orthorhombic PdS2 (Pbca): calculated and measured properties

Formation energy. In the lab it is -78 kJ/mol, or -0.27 eV per atom (formation enthalpy, at 298 K), -81.2 kJ/mol, or -0.281 eV/atom (formation enthalpy, 298 K) and -19.4 kcal/mol, or -0.28 eV/atom (formation enthalpy, 298 K). Calculations give -0.344 eV/atom with PET-MAD (a learned potential that was trained on r²SCAN), at its own relaxed structure and not DFT's, -0.386 eV/atom with rVV10, -0.325 eV/atom with vdW-DF3-opt2, -0.312 eV/atom with vdW-DF-cx, -0.367 eV/atom with LDA, -0.342 eV/atom with r²SCAN+D3, -0.309 eV/atom with revPBE+D3, -0.413 eV/atom with PBE0, -0.402 eV/atom with HSE06, -0.344 eV/atom with r2SCAN, -0.317 eV/atom with rev-vdW-DF2, -0.29 eV/atom with PBE, -0.382 eV/atom with HSE06+D3 and -0.335 eV/atom with PBEsol.

Volume. Measurements give 18.99 Å³/atom (diffraction). Calculations give 18.87 Å³/atom with PBEsol, 22.51 Å³/atom with PBE, 19.93 Å³/atom with SCAN, 20.06 Å³/atom with r2SCAN, 18.23 Å³/atom with PBE+D3, 22.09 Å³/atom with HSE06, 21.88 Å³/atom with PBE0, 19.1 Å³/atom with optB86b-vdW, 20.06 Å³/atom with PET-OMATPES (a learned potential that was trained on r²SCAN), at its own relaxed structure and not DFT's, 18.36 Å³/atom with HSE06+D3, 20.49 Å³/atom with MS2, 19.67 Å³/atom with optB88-vdW, 19.82 Å³/atom with rVV10 and 17.6 Å³/atom with LDA.

Band gap. In the lab it is 0.8 eV (powder, upper end of quoted experimental range 0.7-0.8 eV). Calculations give 2.45 eV with PBE0, 0.00 eV with PBE+D3, 0.71 eV with PBE, 1.12 eV with GW (G0W0 from HSE06), 6.05 eV with LC-ωPBE, on the r²SCAN structure, 0.32 eV with revTPSS, 2.21 eV with r²SCAN0, 0.86 eV with HSE06 with spin-orbit coupling, 0.37 eV with r2SCAN, 0.07 eV with r²SCAN+rVV10, 0.08 eV with r²SCAN+D3, 0.00 eV with LDA, 0.43 eV with LAK and 0.00 eV with PBEsol.

Heat capacity at 300 K. Measurements give 65.9 J/(mol K) (heat capacity, 298.15 K) and 15.748 cal/(mol K) (heat capacity, 298 K). Calculations give 65.7 J/(K mol PdS2) with r²SCAN+rVV10, quasi-harmonic to first order, at constant pressure.

Density. Experiment gives 4.75 g/cm³. Calculations give 4.93 g/cm³ with rev-vdW-DF2, 4.763 g/cm³ with rVV10, 4.94 g/cm³ with optB86b-vdW, 4.71 g/cm³ with r2SCAN, 5.016 g/cm³ with PBEsol and 4.95 g/cm³ with r²SCAN+rVV10.